Cu3Si (Cmmm) | r2SCAN meta-GGA | electron phonon coupling lambda 0.35 | three lowest branches share of lambda 42 % | superconducting temperature 0.00 K | superconducting temperature anisotropic 0.18 K | Sommerfeld coefficient with phonon enhancement 3.5 mJ/(K² mol of formula units) | states of both spins at Fermi level 0.27 per eV per atom
K3AcBi2S6 (C2/m), at 300 K | r²SCAN+rVV10 | lattice thermal conductivity within one 100 nm grain (a) 1.3 W/(m K) | lattice thermal conductivity within one 100 nm grain (b) 1.2 W/(m K) | lattice thermal conductivity within one 100 nm grain (c) 0.73 W/(m K)
Rb3NdBi2Se6 (C2/m) | r²SCAN+rVV10 (remark: 4f levels left out) | energy above hull 0.0 meV/atom | density 5.62 g/cm³ | formation energy with spin-orbit coupling -1.240 eV/atom
Ba2GdMoO6 (P-1) | PBE+U | lattice constant a 6.001 Å | lattice constant b 6.005 Å | lattice constant c 6.015 Å; vs experiment: a = 5.939, b = 5.94 Å (5 K, synchrotron X-ray powder diffraction, on the paper's own axes)
lithium thioantimonate (Pmn21) | r2SCAN meta-GGA | electron density of states mass 2.5 m_e | effective density of conduction states at 300 K 9.9e+19 per cm³ | distance to the next conduction band 0.00 eV | hole mass 2.5 m_e | hole density of states mass 3.1 m_e | effective density of valence states at 300 K 1.4e+20 per cm³
HfTiMn (Amm2) | r2SCAN meta-GGA | states at Fermi level with spin-orbit coupling 0.99 per eV per atom | cohesive energy with spin-orbit coupling 4.70 eV/atom
Cu3Ag2Al8 (Cmmm) | r2SCAN meta-GGA | states at the Fermi level per eV per atom of its element (Cu 3d) 0.052 | states at the Fermi level per eV per atom of its element (Ag 4d) 0.032 | states at the Fermi level per eV per atom of its element (Al 3p) 0.24
Ir2Zn2B (Cmcm) | r2SCAN meta-GGA | shear modulus 84 GPa | Young's modulus 222 GPa
Ag2B2SeS3 (C2), electron self-trapping | r2SCAN meta-GGA (remark: no self-trapped carrier was found) | trapping energy 0.00 eV
Zr3PtAl3Ge2 (P-62m) | r2SCAN meta-GGA | interband ε2 (0.5 eV) 46 | interband ε2 (0.75 eV) 26 | interband ε2 (1 eV) 30 | interband ε2 (1.25 eV) 26 | interband ε2 (1.5 eV) 23 | interband ε2 (2 eV) 26
SrMgPdCu (R3m) | r2SCAN meta-GGA | interband ε2 (3 eV) 5.3 | interband ε2 (5 eV) 2.8
Mn4HgO5 (I4/m), spins alternating (001) planes | DFT (PBEsol) | density of states within about 0.4 eV of the Fermi level 0.297 states/eV per atom | largest spin moment on one atom 4.188 μB | energy relative to the ferromagnetic start -93.65 meV per Mn atom
V6Ga2C (I4/mmm), (101) surface, ending in V over V2Ga | r2SCAN meta-GGA | work function 4.33 eV
Im-3m Cr(100) on P4/nmm PbClF(001) | r²SCAN+rVV10 with HSE06 band edges (remark: this method failed a lab check: a barrier's change between two metals on one substrate) | electron barrier -0.146 eV | hole barrier 4.43 eV
cubic double perovskite strontium aluminum niobate | r²SCAN+D3(BJ)-ATM | volume 11.7 Å³/atom
P4/mmm TiAl(101) on P63/mmc LiO(10-10) | r²SCAN+rVV10 (remark: this method failed a lab check: work of separation) | work of separation 5.89 J/m²
Cr8Al (I4/mmm), -0.5% uniaxial strain along [001] | r2SCAN meta-GGA | density of states within about 0.2 eV of the Fermi level 0.676 states/eV per atom | energy relative to the unstrained cell 0.353 meV/atom | uniaxial stress, positive in tension -2.149 GPa
SmTbO2Br2 (P4mm) | r²SCAN+rVV10 | formation energy -3.27 eV/atom
Mg2IrCu (Fm-3m) | r2SCAN meta-GGA | shear modulus 30.4 GPa | Young's modulus 83.8 GPa | Poisson ratio 0.38 | density 8.53 g/cm³ | hydrostatic bulk modulus 115 GPa | universal anisotropy index 34
Pd3CoPtNi7 (Pmm2) | optB86b-vdW | density of states within about 0.4 eV of the Fermi level 1.458 states/eV per atom | spin polarisation near the Fermi level -62.82 % | largest spin moment on one atom 1.877 μB
TiNi5Si (P4/mmm), Ag incorporated on the Ni sublattice (12-fold site), 1 in 20 | optB86b-vdW (remark: doubtful: it includes the strain energy of another functional's geometry) | substitution energy 1.69 eV
MnZn2Ga (P4/mmm) | r2SCAN meta-GGA | interband ε2 (0.5 eV) 20 | interband ε2 (0.75 eV) 22 | interband ε2 (1 eV) 28 | interband ε2 (1.25 eV) 24 | interband ε2 (1.5 eV) 22 | interband ε2 (2 eV) 17
TaV5Sn2 (P-4m2) | r2SCAN meta-GGA | theoretical band gap 0.00 eV
NaCaFeF6 (P321) | r²SCAN+U | mean Bader charge (Na) 0.91 e | mean Bader charge (Ca) 1.71 e | mean Bader charge (Fe) 2.14 e | mean Bader charge (F) -0.79 e